First-principles data

As measured, Sc5Ga3 (P63/mcm) has a formation enthalpy of -475 kJ/mol, or -0.616 eV per atom (by high-temperature direct synthesis calorimetry). With revPBE, we obtain for Sc5Ga3 in P63/mcm a formation energy of -0.51 eV/atom. Calculations on MgCdZn2Te4 in No. 121 with DFT (PBEsol) (remark: doubtful) yield a mean electronic relative permittivity of 8.000 and a long-wavelength refractive index (mean over directions) of 2.828. With PET-OMat-S (machine-learned potential), we obtain for Ba2CaSb2 in No. 164 (on the lattice of Ba2SrSb2) an elastic constant C11 of 31.03 GPa, an elastic constant C12 of 23.07 GPa, an elastic constant C13 of 12.92 GPa, an elastic constant C33 of 36.47 GPa and an elastic constant C44 of 14.02 GPa. With rev-vdW-DF2, we obtain for TiPtSi in No. 186 a calculated band gap of 0.00 eV. In the lab, FePt3 (chemically disordered, Fm-3m) shows a magnetic anisotropy constant of 0.006 MJ/m³ (film, uniaxial Ku, disordered by ion irradiation). In the lab, FePt3 (disordered, Fm-3m) shows a saturation moment per atom of 1 μB (disordered by plastic deformation, 24.9 at.% Fe). Calculations on FePt3 in No. 194 with r²SCAN+SOC yield a magnetic anisotropy constant of 2.29 MJ/m³, a magnetic anisotropy energy of 0.84 meV per magnetic atom, a magnetic anisotropy field of 5.9 T, a magnetic hardness parameter of 1.74, a bound on the energy product of 189 kJ/m³ and a spin magnetisation of 0.97 T. Calculations on Sc4Ir2CuZn in No. 166 with r2SCAN meta-GGA yield a colour CIELAB (L*) of 67, a colour CIELAB (a*) of 5, a colour CIELAB (b*) of 1 and a colour CIELAB (C*) of 6. Calculations on La3Pt2Si3 in No. 63 with r2SCAN meta-GGA yield a colour CIELAB (L*) of 71, a colour CIELAB (a*) of 3, a colour CIELAB (b*) of 3 and a colour CIELAB (C*) of 4. Calculations on CuMg14NiO16 in No. 47 with r2SCAN meta-GGA yield a mean field temperature of 244 K, a Curie Weiss temperature of -206 K, a magnon bandwidth of 70 meV, a fastest magnon speed of 30 km/s and a slowest magnon speed of 8.1 km/s. Calculations on NaLiV2O6 in No. 15 with r2SCAN meta-GGA yield a shear modulus of 25 GPa and a Young's modulus of 62 GPa. With PBEsol on HSE06 bands+SOC, we obtain for electrons in Ge8Te7Se in R3m (remark: Along at least one direction, the mobility isn't converged) a drift mobility at 300 K (a) of 480 cm²/(V s) and a drift mobility at 300 K (c) of 1400 cm²/(V s). With r²SCAN+rVV10, we obtain for an AuZn(100) (Pm-3m)/Sc2Si2O7(010) (C2/m) stack (remark: this method failed a lab check: work of separation) a work of separation of 1.35 J/m². Calculations on BaMnAgAs2 in No. 119 with r2SCAN meta-GGA yield an interband ε2 (3 eV) of 10 and an interband ε2 (5 eV) of 7.3. Calculations on mercury(II) molybdate in No. 15 with an optimally tuned hybrid (PBE-based) yield a tuned share of exact exchange at short range of 20.1 % and a spread of the Wannier function that it's tuned on of 1.04 Å². Calculations on delafossite silver indium oxide in No. 166 with DFT (PBEsol) yield a shear modulus (Hill average) of 31.48 GPa, a Young's modulus (Hill average) of 87.06 GPa, an elastic constant C11 of 170.9 GPa, an elastic constant C12 of 73.22 GPa, an elastic constant C13 of 90.64 GPa and an elastic constant C33 of 317.3 GPa. With r2SCAN meta-GGA, we obtain for ZrTi4Ni2 in No. 65 a quadrupole coupling size (Ni) of 1.54 MHz and a highest NQR line (Ni) of 0.817 MHz. As measured, C4H9NO3 (P212121) has a volume of 8.38 Å³/atom (100 K, diffraction). Calculations on C4H9NO3 in P212121 with r²SCAN+rVV10 yield a volume of 7.5 Å³/atom. With AM05, we obtain for a neutral As vacancy (next to 3 Ga and 1 In) in In6GaAs2Sb5 in Cm (42-atom cell, from the pure elements) (remark: doubtful: it includes the strain energy of another functional's geometry) a formation energy of 1.83 eV. Calculations on NaCd2InO4 in No. 121 with r²SCAN+SOC yield a valence spin splitting of 0.00 meV and a conduction spin splitting of 0.00 meV. With r2SCAN meta-GGA, we obtain for the (210) surface plane of TaPt2 in No. 62 a surface energy of 1.92 J/m2. Calculations on Fe3Co3Ni2 in Immm with r2SCAN meta-GGA yield an elastic constant (C44) of 39.3 GPa, an elastic constant (C55) of 155 GPa and an elastic constant (C66) of 169 GPa. With r2SCAN meta-GGA, we obtain for InGa9Sn2 in P4/mmm an interband ε2 (3 eV) of 7.3 and an interband ε2 (5 eV) of 1.6. With r2SCAN meta-GGA, we obtain for BaNi5Sb2 in Immm a colour CIELAB (L*) of 75, a colour CIELAB (a*) of 4, a colour CIELAB (b*) of 8 and a colour CIELAB (C*) of 9. Calculations on AgGaPo2 in No. 156 with r²SCAN+rVV10 yield a shear modulus of 6 GPa and a Young's modulus of 18 GPa. Calculations on C6H4IN3 in P21/c with r²SCAN+rVV10 yield an electron density of states mass of 2.4 m_e, an effective density of conduction states at 300 K of 9.3e+19 per cm³, a distance to the next conduction band of 0.03 eV, a hole mass of 4.6 m_e, a hole density of states mass of 7.1 m_e and an effective density of valence states at 300 K of 4.7e+20 per cm³.